Computed values

(110) Pb3Sn2SeTe4 surface (space group I4/mmm), film thickness 6.3 Å by DFT-r2SCAN → VBM depth below vacuum 4.23 eV
YAuO3 (space group P21/m) by DFT-r2SCAN → conduction-band effective mass 1.20 mₑ
Sc3MgAl2 (space group P4/mmm) by DFT-r2SCAN → unscreened Drude plasma frequency ħω_p 3.12 eV, lowest of the three principal unscreened plasma energies 2.84 eV, lowest plasmon frequency 13.67 eV, plasmonic FOM (−Re ε/Im ε) at 633 nm 0.14, solar absorptance at zero transmittance 42 %, fraction of daylight transmitted by a 10-nm-thick film 20 %
CuGeSiP3 (space group Cm) by DFT-HSE06 → κ_L along a at 300 K (HSE06, BTE) 23.64 W/(m K), κ_L along b at 300 K (BTE, HSE06) 33.13 W/(m K), component of the lattice thermal conductivity tensor along c at 300 K (DFT-HSE06, BTE) 20.72 W/(m K), κ-weighted median phonon MFP (HSE06, BTE, 300 K) 382.2 nm, Tr(κ_L)/3 of the isotope-pure crystal at 300 K from the phonon Boltzmann equation with HSE06 26.72 W/(m K), 4ph share of the total scattering rate of heat-carrying phonons at 300 K (HSE06 phonon BTE) 7.0 %
BiGaO3 (space group P4mm) by DFT-r2SCAN → E_f -1.67 eV per atom
YSeF (space group P63mc) by DFT-PBEsol → volume per atom 20.4 Å3/atom; vs lab value: YSeF (Pnma): volume = 21.28 Å³/atom (diffraction)
BaMgAg2In2 (space group P-3m1) by r2SCAN+SOC → near-Fermi-level density of states (DOS, window half-width ≈ 0.2 eV) 0.466 states/eV per atom
RhPS4 (space group P-1) by r2SCAN+rVV10 → mean Bader atomic volume of rhodium 14.9 Å3, mean Bader atomic volume of phosphorus 10.6 Å3, mean Bader atomic volume of sulfur 25.8 Å3
SrLa2Te3 (space group Immm) by r2SCAN+rVV10 → product of resistivity and electron mean free path along the least favourable axis 27.9 ×10⁻¹⁶ Ω m²
BeZnGeSiAs4 (space group I-4) by DFT-HSE06 → volume per atom 20.7 Å3/atom
TlCeMo2O8 (space group P-3m1) by r2SCAN+U → occupation n_4f per Ce atom 1.2, centre of gravity of the occupied Ce 4f states with respect to the top of the valence band -0.31 eV, occupation n_4d per Mo atom 3.4, centre of gravity of the occupied Mo 4d states with respect to the top of the valence band -6.24 eV, occupation n_2p per O atom 4.7, centre of gravity of the occupied O 2p states with respect to the top of the valence band -4.57 eV
Ti2VW (space group F-43m) by DFT-r2SCAN → on-site magnetic moment m_V 1.13 μ_B, on-site magnetic moment m_W -0.44 μ_B
P63/mmc Co(10-11)/I-42m Cu2HgSiTe4(110) interface by r2SCAN+rVV10 with HSE06 band edges (remark: this method failed a lab check: a barrier's change between two metals on one substrate) → n-type barrier height 0.27 eV, p-type barrier height 0.42 eV
Ta9VO25 (space group I-4), Va_{O}, at (0.18, 0.78, 0.01), Wyckoff 8g, synthesis conditions most conducive to this defect by r2SCAN with HSE06 band edges (remark: further charges may be stable) → defect formation energy at the valence band maximum (q = +2) -4.32 eV, defect formation energy at the valence band maximum (q = +1) -1.21 eV
BiSe (space group Fm-3m) by DFT-r2SCAN → calculated density 8.32 g/cm^3, energy relative to the most stable decomposition products 231 meV atom⁻¹, cohesive energy (E_coh) 2.53 eV per atom, DOS at the Fermi level 0.76 per eV per atom; vs lab value: BiSe (P-3m1): density = 7.98 g/cm³
Sr3Bi2V3O14 (space group P-1) by DFT-r2SCAN → bulk modulus B_0 63 GPa
Al2O3 with a crystalline IrOs overlayer, with 4.5 interfacial O atoms per nm² by DFT-r2SCAN (remark: a learned potential made the glass; this method failed its lab check) → gate electrode EWF 5.706 eV
Na2TiMoO6 (space group R3) by r2SCAN+U → computed minimum direct band gap 2.54 eV
Te0.46Ge0.35Se0.19 glass by r2SCAN+rVV10 (remark: a learned potential made the glass; this method failed its lab check; its conductivities tend to be low) → Allen-Feldman thermal conductivity at 600 K 0.136 W/(m K)
MnGa4 (space group Im-3m), +1% biaxial strain in the (001) plane by HISS → computed electronic band gap 0.00 eV; vs lab value: unstrained MnGa4 (Im-3m): band gap = 0 eV (a metal, no gap)
Bi4TeI (space group P-3m1) by r2SCAN+rVV10 → surface energy weighted by Wulff facet area fractions 0.30 J/m2, area fraction of the dominant facet family in the Wulff shape 53 %, Wulff shape flatness 2.84, elongation of the Wulff shape 1, sphericity of the equilibrium crystal shape 0.78, formation energy E_f of 5 nm NPs -0.076 eV per atom
AuRh7 (space group Fm-3m) by PET-MAD-S 1.6 (machine-learned potential) → bulk modulus B_0 230 GPa
La5CoAu2N (space group Cmc21) by DFT-r2SCAN → minimum La–N interatomic distance 2.28 angstrom, minimum La–Co interatomic distance 2.41 angstrom, minimum La–Au interatomic distance 3.11 angstrom
La2Mg3Al (space group R-3m) by DFT-r2SCAN → imaginary dielectric function ε_2 (interband only) at 0.5 eV 58, imaginary dielectric function ε_2 (interband only) at 0.75 eV 53, imaginary dielectric function ε_2 (interband only) at 1 eV 45, imaginary dielectric function ε_2 (interband only) at 1.25 eV 35, imaginary dielectric function ε_2 (interband only) at 1.5 eV 31, imaginary dielectric function ε_2 (interband only) at 2 eV 20